Calculated properties

- Co2F7 (P-1): r2SCAN ΔHf -1.96 eV per atom
- ZrSiS (P4/nmm): r²SCAN+rVV10 ΔHf -1.40 eV per atom
- Li3Ag9Au4Te8 (C2): r²SCAN+rVV10 ΔHf -0.27 eV per atom
- In2BP3 (I-4m2): PBE+D3 ΔHf 0.02 eV per atom
- LaCu4Zn2 (I4/mmm): r2SCAN ΔHf -0.20 eV per atom
- PbMgSe2 (Pmmn): rev-vdW-DF2 ΔHf -0.88 eV per atom
- Pd2In3 (P-3m1): PET-OMat-S (machine-learned potential) ΔHf -0.47 eV per atom [observed: formation enthalpy -276.2 kJ/mol (powder, 320 K, liquid-tin solution calorimetry)]
- Pd2Te (P4/nmm): r2SCAN ΔHf -0.28 eV per atom
- La3W2N7 (I4/mmm): PBE ΔHf -1.04 eV per atom
- L21 Co2CrAl: PBE ΔHf -0.24 eV per atom
- nickel subsulfide (R32): SevenNet-l3i5 (machine-learned potential) ΔHf -0.39 eV per atom [observed: formation enthalpy -216.3 kJ/mol (heazlewoodite, 298.15 K)]
- TlInI2 (Amm2): r²SCAN+rVV10 ΔHf -0.62 eV per atom
- Tl4BaI6 (C2/m): r²SCAN+rVV10 ΔHf -1.05 eV per atom
- FeAsSe (P21/c): r2SCAN ΔHf -0.23 eV per atom
- AcCdInO4 (Pca21): r2SCAN ΔHf -2.27 eV per atom
- MnTaWO6 (P42nm): PBE ΔHf -2.18 eV per atom
- LaAgSb2 (P4/nmm): r2SCAN (remark: doubtful: it includes the strain energy of another functional's geometry) ΔHf -0.84 eV per atom
- NbO2(ClO2) (P21/m): r²SCAN+rVV10 ΔHf -1.58 eV per atom
- CaPd2B2C (I4/mmm): PBEsol ΔHf -0.43 eV per atom
- Ta3Os5B2 (P4/mbm): PBE ΔHf -0.41 eV per atom
- Cr3ReO7F (Amm2): r2SCAN ΔHf -2.26 eV per atom
- AlTiO3 (R32): r2SCAN ΔHf -3.16 eV per atom
- ordered RuAs0.5P1.5 (Pm): r2SCAN ΔHf -0.62 eV per atom
- Zr3Nb2Si3C (P63/mcm): PBE ΔHf -0.88 eV per atom